DFT results

Formula & Symmetry & System & Functional & Result & experiment \\
\hline
monoclinic In$_{3}$IrSr$_{3}$ & C2/m, #12 & - & r2SCAN meta-GGA & orbital-resolved DOS at E$_{F}$ for Sr 4d (eV⁻¹ per Sr atom) 0.41; orbital-resolved DOS at E$_{F}$ for Ir 5d (eV⁻¹ per Ir atom) 0.55; orbital-resolved DOS at E$_{F}$ for In 5s (eV⁻¹ per In atom) 0.039; orbital-resolved DOS at E$_{F}$ for In 5p (eV⁻¹ per In atom) 0.66 & - \\
Ti2Nb3Mo4 & P-3m1 & (21-33) surface & r2SCAN+rVV10 & γ$_{surf}$ 3.07 J/m^2 & - \\
NaCl-type YSe(111) surface & - & top layer Y, then Se & r2SCAN meta-GGA & work function φ 3.77 eV & - \\
hexagonal GaHf$_{4}$C$_{2}$P & P$\bar{6}$m2, #187 & - & r2SCAN meta-GGA & interband ε$_{2}$ at 3 eV 13; interband ε$_{2}$ at 5 eV 9.1 & - \\
NaBTiO4 & I-4 & (100) surface, 7.4 Å film & r2SCAN meta-GGA & avg. NN distance r$_{NN}$ 1.624 Å; film thickness measured between the outermost atomic centers 6.787 Å; shortest interatomic contact 1.321 Å & - \\
cubic Bi$_{4}$Pd$_{3}$Zr$_{3}$ & I$\bar{4}$3d, #220 & - & r2SCAN meta-GGA & bulk modulus 110 GPa & - \\
rhombohedral graphite (C) & R$\bar{3}$m, #166 & external pressure of 4.5 GPa & optPBE-vdW & volume per atom 8.3 A^3/atom & C (R-3m) at ambient pressure: volume = 8.74 Å³/atom (diffraction) \\
monoclinic Cu$_{2}$Rb$_{3}$CsAs$_{2}$ & Pm, #6 & - & r2SCAN+rVV10 & B/G 2.62; longitudinal wave velocity 2.72 km/s; v$_{t}$ 1.37 km/s; v$_{m}$ 1.53 km/s; T$_{Debye}$ 145 K; minimum lattice thermal conductivity κ$_{min}$ 0.31 W/mK & - \\
In2CdF4 & I4/mmm & - & vdW-DF-cx & harmonic mean of the directional hole effective masses 0.704 m0; Hill-averaged shear modulus G$_{H}$ 21.16 GPa; VRH Young's modulus 52.25 GPa; elastic stiffness constant C$_{11}$ 75.04 GPa; elastic stiffness constant C$_{12}$ 46.89 GPa & - \\
orthorhombic Nb$_{2}$MgS$_{4}$ & Pnnm, #58 & - & r2SCAN meta-GGA & root-mean-square displacement of Mg along one axis at 298 K 0.088 Å; root-mean-square displacement of Nb along one axis at 298 K 0.060 Å; root-mean-square displacement of S along one axis at 298 K 0.071 Å & - \\
triclinic C$_{11}$H$_{24}$N$_{2}$O$_{4}$ & P1, #1 & - & r2SCAN meta-GGA & r²SCAN bandgap excluding SOC 5.52 eV & - \\
monoclinic Mn$_{2}$La$_{2}$Ge$_{2}$N & C2/m, #12 & - & r2SCAN meta-GGA & EFG tensor eigenvalue V$_{zz}$ for N -0.66 ×10²¹ V/m²; EFG asymmetry parameter η at the N site 0.29; magnitude of the N quadrupole coupling constant 0.324 MHz; maximum nitrogen nuclear quadrupole resonance (NQR) frequency 0.267 MHz & - \\
trigonal Ga$_{2}$In$_{2}$Ag$_{4}$Mg$_{3}$ & P$\bar{3}$m1, #164 & - & r2SCAN meta-GGA & color coordinate L* 87; CIELAB red-green coordinate a* -1; color parameter b* -1; CIE 1976 a,b chroma 2 & - \\
tetragonal Ni$_{2}$MgAs$_{2}$(105) surface & I4/mmm, #139 & NM calculation & r2SCAN meta-GGA & work function φ 4.23 eV & - \\
tetragonal Ga$_{4}$InRh$_{5}$ & P4/mmm, #123 & - & r2SCAN meta-GGA & EFG tensor eigenvalue V$_{zz}$ for In -6.00 ×10²¹ V/m²; EFG asymmetry parameter η at the In site 0.00; magnitude of the In quadrupole coupling constant 112 MHz; maximum indium nuclear quadrupole resonance (NQR) frequency 18.7 MHz & - \\
triclinic C$_{3}$H$_{5}$NS$_{2}$ & P$\bar{1}$, #2 & external pressure of 3 GPa & MACE-MPA-0+D3(BJ) (machine-learned potential) & volume per atom 9.9 A^3/atom & C3H5NS2 (P-1) at ambient pressure: volume = 11.34 Å³/atom (120 K, diffraction) \\